Simulation summary

tetragonal V4Mn5 (space group No. 139)
functional: PET-OMat-S (machine-learned potential)
volume: 12 Å³/atom

orthorhombic Cs2TiF5 (space group No. 47)
functional: r2SCAN+U
volume: 22 Å³/atom

rhombohedral ZnCN2 (space group No. 166)
functional: r2SCAN
volume: 11 Å³/atom
lab value: ZnCN2 (I-42d): volume 13.16 Å³/atom (293 K, diffraction)

GeF4 (space group C2/c)
functional: HSE06+D3
remark: doubtful: two programs disagree under rev-vdW-DF2
volume: 16 Å³/atom
lab value: GeF4 (I-43m): volume 16.50 Å³/atom (diffraction)

monoclinic Mg2CdHgTe4 (space group No. 6)
functional: PBEsol+D3(BJ)
volume: 31 Å³/atom

chalcopyrite MgSiAs2 (space group I-42d)
functional: PET-MAD-S 1.6 (machine-learned potential)
volume: 23 Å³/atom

cubic ordered Hf0.5Zr0.5Mo2 (space group No. 216)
functional: SG4
volume: 18 Å³/atom

orthorhombic Sr2InBi2 (space group No. 36)
functional: r2SCAN+rVV10
volume: 35 Å³/atom

triclinic Ni(UO2)2(AsO4)2·12H2O (space group No. 2)
functional: r2SCAN+U+rVV10
volume: 10 Å³/atom
lab value: volume 10.63 Å³/atom (diffraction)

cubic CaCu3Sn4O12 (space group No. 204)
functional: r2SCAN
volume: 11 Å³/atom

rock salt ScN
functional: r2SCAN
volume: 11 Å³/atom
lab value: volume 11.46 Å³/atom (diffraction)

tetragonal Sb2Al3P5 (space group No. 119), at 3 GPa
functional: GAM
volume: 23 Å³/atom

monoclinic Ni3RuB2 (space group No. 12)
functional: r2SCAN
volume: 9 Å³/atom

cubic Rb2TeI6 (space group No. 225)
functional: r2SCAN+D3
volume: 44 Å³/atom

trigonal TlTiSbO6 (space group No. 149)
functional: HSE06
volume: 12 Å³/atom

tetragonal CsKAu4P2 (space group No. 119)
functional: r2SCAN+rVV10
volume: 31 Å³/atom

Mn3NiP2 (space group Pmc21)
functional: r2SCAN
volume: 13 Å³/atom

rhombohedral AuBr3 (space group No. 166)
functional: r2SCAN
volume: 30 Å³/atom
lab value: AuBr3 (P21/c): volume 30.66 Å³/atom (diffraction)

SrTa2O6 (space group C2/m)
functional: r2SCAN
volume: 15 Å³/atom
lab value: SrTa2O6 (Pnma): volume 13.12 Å³/atom (diffraction)

rhombohedral Co2NiAl2 (space group No. 160)
functional: r2SCAN
volume: 12 Å³/atom

rhombohedral SrCaAg2Br6 (space group No. 146)
functional: r2SCAN+rVV10
volume: 30 Å³/atom

tetragonal Sc5GaSi2 (space group No. 140)
functional: r2SCAN
volume: 20 Å³/atom

orthorhombic Cd3ZnSTe3 (space group No. 38)
functional: PET-OMat-S (machine-learned potential)
volume: 32 Å³/atom

tetragonal Sr3ZnO4 (space group No. 121)
functional: r2SCAN
volume: 17 Å³/atom